Calculated properties

BeCN2 (space group No. 122), P = 3 GPa; G0W0+BSE; binding energy of the lowest direct exciton 1.035 eV; energy of the lowest bright exciton 5.873 eV; refractive index at 589 nm with excitons 1.941
NaCrAsO (space group Pmma); r2SCAN meta-GGA; interband ε2 (3 eV) 9.9; interband ε2 (5 eV) 5.5
amorphous Al65Ca19B16 oxynitride with 5% N; r2SCAN+rVV10 (remark: a learned potential made the glass); Cahill-Pohl minimum thermal conductivity at 300 K 1.3 W/(m K); Cahill-Pohl minimum thermal conductivity at high temperature 1.6 W/(m K); longitudinal speed of sound 7.12 km/s; transverse speed of sound 3.81 km/s
LaNbO4 (space group Cmc21), at 300 K; r2SCAN meta-GGA; cubic forces at classical thermal displacements percent of harmonic 15
Na2Nb3F9 (space group No. 12); r2SCAN shifted to the HSE06 gap; refractive index at 589 nm (along b) 2.91; refractive index at 589 nm (nearly perpendicular to the ab plane) 3.03; refractive index at 589 nm (at 9° from a) 3.23
Ni4Sb (space group I4/m); r2SCAN meta-GGA; states at the Fermi level 0.79 per eV per atom
Cs2CuAuCl2Br4 (space group No. 139), uniaxial strain ε = -1% along [100]; r2SCAN meta-GGA; energy relative to the unstrained cell 0.234 meV/atom; uniaxial stress, positive in tension -0.214 GPa
alpha-BiB3O6 (space group C2); HSE06+D3; volume 11.0 Å³ per atom [expt.: volume = 11.13 Å³/atom (diffraction)]
BaSrCu2Ga2 (space group No. 164); MACE-MPA-0 (machine-learned potential); formation energy -0.25 eV per atom
MoS3 (space group No. 130); PBEsol+DMFT; largest lasting moment of a d shell in the paramagnet 0.057 μB; largest instantaneous moment of a d shell 1.651 μB
Co3Zn2Ge2 (space group R-3m), Pd substituting for Co (11-fold site), 1 in 12; PET-OMat-S (machine-learned potential); substitution energy -0.36 eV
Tl3Pr2TbS6 (space group No. 12); r2SCAN+rVV10; hole mass (normal to the ab plane) 0.22 m_e; hole mass (along a) 0.51 m_e; hole mass (along b) 0.51 m_e
PrHo3S6 (space group No. 11); r2SCAN meta-GGA; elastic constant (C46) -0.3 GPa
Ta3NiB3 (space group No. 63); r2SCAN meta-GGA; permittivity at 633 nm (ε1) 5.5; permittivity at 633 nm (ε2) 20
HfTi2AlB (space group P4/mmm); HSE06 hybrid DFT; formation energy -0.44 eV per atom
Ti2Au2C(10-11) slab (space group No. 166), d_slab = 5.2 Å; DFT (PBEsol); density of states within about 0.2 eV of the Fermi level 0.529 states/eV per atom